Simulation summary

formula; space group; case; theory; remark; result; experiment
Mg2Pd3Sn; R-3m; -; r2SCAN meta-GGA; -; N(EF) including spin-orbit coupling 0.20 per eV per atom; -
orthorhombic PbTi2; Cmcm; -; GGA-PBEsol; without LO-TO splitting; ω_max(Γ) 253 cm^-1; -
monoclinic CaGa3CmO7; P21; -; r2SCAN meta-GGA; -; "energy above the convex hull 21 meV/atom; cohesive energy per atom 5.47 eV/atom; density 6.21 g/cm3; total magnetic moment 0.00 μB per formula unit; SOC-corrected formation energy -2.602 eV/atom"; -
trigonal Au2Ga2MgSr; P-3m1; -; GGA-PBEsol; -; "lowest zone-centre optic mode frequency (negative when imaginary) 57.59 cm^-1; e-ph resistivity at room temperature (I ∥ ab) 10.69 micro-ohm cm; ρc (phonon-limited, 300 K) 85.97 micro-ohm cm; λe-ph 0.403; average distance an electron travels between collisions at room temperature 9.612 nm"; -
CoGe3; Cmce; no spin; r2SCAN meta-GGA; -; mean atomic volume 15.5 Å^3/atom; -
hexagonal GaHf2V3; P63/mmc; double counting: fixed, bands: pbesol, kelvin: 600; PBEsol+DMFT at 600 K with a fixed double counting, paramagnetic; -; "gap in the paramagnetic DMFT spectral function 0.0 eV; DMFT mass renormalization 1.30; electronic specific heat coefficient γ per formula unit from dynamical mean-field theory 31.3 mJ/(mol K²); largest long-lived local moment along one axis in paramagnetic DMFT 0.43 μ_B; largest equal-time local moment ⟨m_z²⟩^(1/2) from dynamical mean-field theory (DMFT) 1.95 μ_B"; -
monoclinic As7Ga2In6Sb; Cm; Sb_In^0 (site 3 of 6), simulation box of 48 atoms; mBEEF; -; calculated E_gap (HOMO-LUMO) 0.000 eV; -
tetragonal CsFe2P4; I4/mmm; -; r2SCAN meta-GGA; -; total magnetic moment per atom 0.00 μB/atom; -
monoclinic CaFeGe2O6; P21/c; -; r²SCAN+U; -; "mean atoms-in-molecules (AIM) charge on Ca 1.65 e; mean atoms-in-molecules (AIM) charge on Fe 1.49 e; mean atoms-in-molecules (AIM) charge on Ge 2.46 e; mean atoms-in-molecules (AIM) charge on O -1.34 e"; -
tetragonal AlAuBa; P4/nmm; -; r2SCAN meta-GGA; -; "σ_abs/V for a small spherical nanoparticle in water at λ = 400–700 nm 22 μm²/μm³; σ_abs/V for a small spherical nanoparticle in water at λ = 700–1350 nm 5.6 μm²/μm³"; -
cubic AlLa3; Pm-3m; -; r2SCAN meta-GGA; -; density of states at the Fermi level 1.45 per eV per atom; -
tetragonal Ge2HgMgP4; I-4; -; r2SCAN meta-GGA; -; "density 4.631 g/cm3; average distance from each atom to its closest neighbor 2.386 Å; cell parameter a 5.735 Å; cell length c 10.77 Å; average Ge-site bond length (4 nearest neighbors) 2.334 Å"; -
orthorhombic CoMo2Nb3; Cmmm; -; MACE-MPA-0 (machine-learned potential); -; lowest zone-centre optic mode frequency (negative when imaginary) 107.1 cm^-1; -
rock-salt CaO; Fm-3m; -; r²SCAN+D4; -; "G_iso 83.3 GPa; Young's modulus (isotropic average) 203 GPa; orientation-averaged Poisson's ratio 0.216; elastic stiffness constant C11 237 GPa; elastic stiffness constant C12 59.4 GPa; elastic stiffness constant C13 59.4 GPa"; shear modulus = 76.1 GPa (lime, ultrasonic), Young's modulus = 181 GPa (polycrystal, 273 K), Poisson's ratio = 0.212 (rock salt, 298 K, Hill average of single-crystal constants, ultrasonic pulse), C11 = 224 GPa (cubic), C12 = 58.1 GPa (Brillouin scattering)
Sc4BiPSe2; P2/m; -; r2SCAN meta-GGA; -; "ωp 3.60 eV; RMS Fermi velocity 4.75 ×10⁵ m/s; product of electrical resistivity ρ and carrier mean free path λ 18.9 ×10⁻¹⁶ Ω m²; smallest principal plasma frequency 2.72 eV; largest principal plasma frequency 4.09 eV; figure of merit ρλ along the optimal transport axis 15.2 ×10⁻¹⁶ Ω m²"; -
Sb4Si2Te13; P2; no spin; r²SCAN+rVV10; -; mean atomic volume 32.6 Å^3/atom; -